DFT results

DFT-HSE06 run on Ba4AgSbI2 (P2/m) finished: max abs(m) in Ag atomic spheres = 0.14 μB, max abs(m) in Ba atomic spheres = 0.12 μB
DFT-r2SCAN run on tetragonal GeN₂Sr (I4̄2d) finished: me* = 0.30 m0
MACE-MPA-0 (machine-learned potential) run on NbNiGe (F-43m) finished: lowest zone-center optical phonon frequency (negative if imaginary) = 188.5 1/cm
DFT-HSE06 run on trigonal C₆Ti₅Zr (P3̄m1), vanadium substitutional on Ti (site 1 of 3), 5% V finished: mean density of states in a window of roughly ±0.4 eV centred on EF = 0.119 states/eV per atom
DFT-r2SCAN run on triclinic copper tungstate, at 600 K finished: third- to second-order force ratio F3/F2 in percent at classical thermal displacements = 20, percent of heat-carrying phonon scattering due to four-phonon processes = 17, 100 × κC/(κP + κC) = 14
r²SCAN+rVV10 with HSE06 band edges run on cubic PbTiO₃ (100)/orthorhombic Bi₂TeO₆ (010) heterojunction finished: valence band discontinuity ΔEv (positive if higher in PbTiO₃) = 1.02 eV, conduction band discontinuity ΔEc (positive if higher in PbTiO₃) = 0.76 eV
Stillinger-Weber (force field) run on Cd6SeTe5 (P-4m2) finished: G_VRH = 21.23 GPa, E_Hill = 54.91 GPa, elastic tensor component C11 = 74.51 GPa, elastic tensor component C12 = 24.91 GPa, elastic tensor component C13 = 33.21 GPa, elastic tensor component C33 = 66.62 GPa
DFT-r2SCAN run on rhombohedral Ca₂Cu₂Si₂Sr (R3̄m) finished: net spin moment = 0.0 μ_B/atom
r²SCAN+U run on Sr2NiF8 (C2/m) finished: enthalpy of formation = -3.0 eV per atom
DFT-r2SCAN run on AcRh2Al5 (Immm) finished: mean Ac Bader volume = 25.4 Å^3, mean Rh Bader volume = 34.7 Å^3, mean Al Bader volume = 11.2 Å^3
vdW-DF-cx run on YGa (Cmcm) finished: enthalpy of formation = -0.7 eV per atom [expt.: formation enthalpy -140 kJ/mol (powder, high-temperature direct synthesis calorimetry)]
DFT-PBEsol run on hexagonal C₃InZr₄ (P6₃/mmc) finished: bulk elastic modulus = 163 GPa
SevenNet-0 (machine-learned potential) run on cubic Ba₂GeZn (Fm3̄m), on the lattice of Ba2ZnSn (remark: without LO-TO splitting) finished: maximum zone-center phonon frequency (no LO-TO splitting) = 56 1/cm
PET-OMat, harmonic, on a structure that the potential relaxed and DFT didn't run on tetragonal Ir₂Ni₂S₅ (I4̄) finished: lowest zone-center optical phonon frequency (MLIP, imaginary shown as negative) = 67 1/cm, MLIP highest zone-center phonon frequency without the non-analytical correction = 415 1/cm, MLIP-predicted frequency of the softest cell-doubling mode (negative for an unstable mode) = 49 1/cm, MLIP minimum phonon frequency ω_min (negative if imaginary, otherwise 0) = 0 1/cm, maximum phonon frequency (machine-learning potential) = 416 1/cm, first moment of the normalised phonon DOS from a machine-learned potential = 237 1/cm
DFT-HSE06 run on 2H-AgCoO2 (P63/mmc), interstitial Co finished: double donor level (+/2+) above Ev = 0.30 eV, double donor level (+/2+) below Ec = 2.47 eV, donor level (0/+) above Ev = 0.86 eV, donor level (0/+) below Ec = 1.91 eV
DFT-r2SCAN run on monoclinic AlB₂BiO₆ (C2) finished: 44 component of the elastic stiffness tensor in Voigt notation = 7.6 GPa, 55 component of the elastic stiffness tensor in Voigt notation = 67.2 GPa, 66 component of the elastic stiffness tensor in Voigt notation = 36.8 GPa, 15 component of the elastic stiffness tensor in Voigt notation = -53.6 GPa, 25 component of the elastic stiffness tensor in Voigt notation = 8.1 GPa, 35 component of the elastic stiffness tensor in Voigt notation = -50.7 GPa